First-principles data

As measured, Co3CdN (Pm-3m) has a volume of 11.34 Å³/atom (diffraction). Within r²SCAN, Co3CdN (space group Pm-3m) is found to have an average volume per atom of 11.2 A^3/atom. As measured, unstrained Al (Fm-3m) has a volume of 16.60 Å³/atom (diffraction). dhcp aluminum (space group P6_3/mmc) ((0001)-plane biaxial strain: +0.75%) was studied in MS2, where its average volume per atom equals 16.5 A^3/atom. Mg5ZrRh6 (space group Cmmm) was studied in r²SCAN, where its average volume per atom equals 15.2 A^3/atom. RbKCuF4 (space group Cmcm) was studied in r2SCAN+U, where its average volume per atom equals 16.1 A^3/atom.